Simulation summary

B2 VRu (Pm-3m) by r²SCAN => unit-cell parameter a 2.986 angstrom; vs experiment: a = 3 Å (diffraction)
triclinic Al2GaPSb2 (P1, triclinic) by r²SCAN => unit-cell parameter a 4.194 angstrom, b-axis length 7.276 angstrom, c-axis lattice parameter 11.08 angstrom
orthorhombic FeV15 (Cmmm, orthorhombic), at p = 4 GPa by r²SCAN => unit-cell parameter a 5.888 angstrom, b-axis length 8.307 angstrom, c-axis lattice parameter 8.353 angstrom, density 6.665 g/cc, average nearest-neighbor distance ⟨dNN⟩ 2.527 angstrom, distance from vanadium to the closest atom in its first coordination shell 2.495 angstrom
BSiPN4 (R3) by HSE06 => unit-cell parameter a 4.572 angstrom, c-axis lattice parameter 13.55 angstrom
antifluorite lithium telluride by r²SCAN0 => unit-cell parameter a 6.494 angstrom; vs experiment: a = 6.5 Å (fluorite, X-ray diffraction)
orthorhombic MoP2 (molybdenum diphosphide) (Cmc21, orthorhombic) by r²SCAN => unit-cell parameter a 3.162 angstrom, b-axis length 11.20 angstrom, c-axis lattice parameter 5.000 angstrom, density 5.923 g/cc, average nearest-neighbor distance ⟨dNN⟩ 2.267 angstrom, minimum Mo–neighbor distance d_min 2.482 angstrom; vs experiment: a = 3.145, b = 11.184, c = 4.984 Å (X-ray powder diffraction, on the paper's own axes)
rhombohedral SrB2PbO6 (R-3, rhombohedral), (0001) in-plane biaxial strain of +3% by HSE06 => unit-cell parameter a 5.174 angstrom, c-axis lattice parameter 16.69 angstrom, density 5.310 g/cc, average nearest-neighbor distance ⟨dNN⟩ 1.582 angstrom, distance from oxygen to the closest atom in its first coordination shell 1.383 angstrom, longest O–X distance (X = first-shell neighbor) 1.383 angstrom
trigonal AlGaScN3 (P3m1, trigonal), +1% uniaxial deformation along [1-100] by r²SCAN => unit-cell parameter a 3.047 angstrom, c-axis lattice parameter 7.339 angstrom, density 5.205 g/cc, average nearest-neighbor distance ⟨dNN⟩ 2.105 angstrom, distance from scandium to the closest atom in its first coordination shell 2.192 angstrom, longest Sc–X distance (X = first-shell neighbor) 2.210 angstrom
β-potassium hexafluoroaluminate (I4/m, tetragonal) by LDA => unit-cell parameter a 12.937 angstrom, c-axis lattice parameter 8.390 angstrom
MgYScPt2 (I-4m2) by r²SCAN => unit-cell parameter a 4.126 angstrom, c-axis lattice parameter 12.19 angstrom, density 8.776 g/cc, average nearest-neighbor distance ⟨dNN⟩ 2.777 angstrom, distance from yttrium to the closest atom in its first coordination shell 3.206 angstrom, longest Y–X distance (X = first-shell neighbor) 3.206 angstrom
orthorhombic CuUCsS3 (Cmcm, orthorhombic), arsenic at the sulfur position (AsS) (6-fold site), substitution level 1/18 by GGA-PBEsol => unit-cell parameter a 3.912 angstrom, b-axis length 15.24 angstrom, c-axis lattice parameter 10.12 angstrom, average nearest-neighbor distance at the doped site 2.401 angstrom, relative change in mean atomic volume 0.472 %
monoclinic ThBaRb2Se4 (P2/m, monoclinic) by r²SCAN => unit-cell parameter a 8.007 angstrom, b-axis length 4.521 angstrom, c-axis lattice parameter 8.351 angstrom, density 4.949 g/cc, average nearest-neighbor distance ⟨dNN⟩ 3.117 angstrom, interaxial angle β in the conventional cell 108.1 deg
Sr2Ca6Ir (Fm-3m), Zr substituting for Ca, 1 in 24 by r²SCAN => unit-cell parameter a 11.36 angstrom, average nearest-neighbor distance at the doped site 2.435 angstrom, relative change in mean atomic volume -2.085 %
orthorhombic SnHfO4 (Cmmm, orthorhombic), at p = 5 GPa by r²SCAN => unit-cell parameter a 6.709 angstrom, b-axis length 6.762 angstrom, c-axis lattice parameter 3.183 angstrom, density 8.307 g/cc, average nearest-neighbor distance ⟨dNN⟩ 2.054 angstrom, distance from oxygen to the closest atom in its first coordination shell 2.045 angstrom
tetragonal WO3 (tungsten trioxide) (P4/nmm, tetragonal), iron at the tungsten position (FeW), 25% Fe substitution by r²SCAN => unit-cell parameter a 5.271 angstrom, c-axis lattice parameter 3.887 angstrom, mean dopant–neighbour distance over the 5 closest atoms 1.816 angstrom, relative change in mean atomic volume -3.638 %
orthorhombic Ga2Cu4AgLiS8 (Amm2, orthorhombic), at p = 10 GPa by r²SCAN => unit-cell parameter a 7.446 angstrom, b-axis length 7.470 angstrom, c-axis lattice parameter 9.747 angstrom, density 4.686 g/cc, average nearest-neighbor distance ⟨dNN⟩ 2.205 angstrom, distance from copper to the closest atom in its first coordination shell 2.181 angstrom